Reported measurements

Pu2O3 (β, hexagonal, P-3m1, Z = 1) | lab-measured | volume of the conventional unit cell 76.12 Å³
K3ReC4N4O2 (P-1, 14 atoms per cell, diffraction) | lab-measured | volume of the conventional unit cell 268.9 Å³
K2CuF4 (I4/mmm, 14 atoms per cell, diffraction) | lab-measured | volume of the conventional unit cell 218.9 Å³
Mn3PtN (Pm-3m, Z = 1, diffraction) | lab-measured | volume of the conventional unit cell 62.67 Å³
Mn2VO4 (partly inverse spinel, Fd-3m, 56 atoms per cell, inversion parameter 0.40) | lab-measured | volume of the conventional unit cell 630.5 Å³
FeCl3 (α-TiCl3 type, R-3, hexagonal axes, 24 atoms per cell, X-ray diffraction) | lab-measured | volume of the conventional unit cell 550.9 Å³
Pt3Sn (ordered Cu3Au type, Pm-3m, Z = 1) | lab-measured | volume of the conventional unit cell 63.66 Å³
CeRhIn (Fe2P type, P-62m, Z = 3) | lab-measured | volume of the conventional unit cell 199.8 Å³
YNiSb (F-43m, Z = 4, diffraction) | lab-measured | volume of the conventional unit cell 251.5 Å³
BaNi2(VO4)2 (R-3, hexagonal axes, Z = 3) | lab-measured | volume of the conventional unit cell 489.2 Å³
Ca3(PO4)2 (γ (tuite), R-3m, hexagonal axes, 39 atoms per cell, polycrystal, natural mineral from meteorite, synchrotron X-ray diffraction) | lab-measured | volume of the conventional unit cell 448.4 Å³
ZnC4N6 (Pnma, 44 atoms per cell, 123 K, diffraction) | lab-measured | volume of the conventional unit cell 683.1 Å³
La10Ga5Cl4 (I4/mcm, 76 atoms per cell, diffraction) | lab-measured | volume of the conventional unit cell 2075 Å³
Mn3Rh (Pm-3m, 4 atoms per cell, 293 K, X-ray powder diffraction) | lab-measured | volume of the conventional unit cell 55.44 Å³
YbCu4Ag (F-43m, Z = 4, powder XRD) | lab-measured | volume of the conventional unit cell 355.3 Å³
Cs2MnTe2 (Ibam, 20 atoms per cell, diffraction) | lab-measured | volume of the conventional unit cell 864 Å³
Ni3S2 (R32, hexagonal axes, 15 atoms per cell) | lab-measured | volume of the conventional unit cell 204.1 Å³
La3Pd4Si4 (Immm, Z = 2, polycrystal, 295 K, powder X-ray diffraction) | lab-measured | volume of the conventional unit cell 445.9 Å³
H11C6NO2 (P21/c, Z = 4, 150 K, diffraction) | lab-measured | volume of the conventional unit cell 644 Å³
Mn5Si2 (low-temperature, Mn5Si2 type, P41212, Z = 8) | lab-measured | volume of the conventional unit cell 691.8 Å³
CeIrSi (P213, Z = 4) | lab-measured | volume of the conventional unit cell 249 Å³
CuH2SiO4 (dioptase (phenacite type), R-3, hexagonal axes, 144 atoms per cell, 298 K, X-ray diffraction) | lab-measured | volume of the conventional unit cell 1442 Å³
LaPb3 (ordered Cu3Au type, Pm-3m, Z = 1) | lab-measured | volume of the conventional unit cell 117.9 Å³
HgBa2CuO4 (P4/mmm, 8 atoms per cell) | lab-measured | volume of the conventional unit cell 140.8 Å³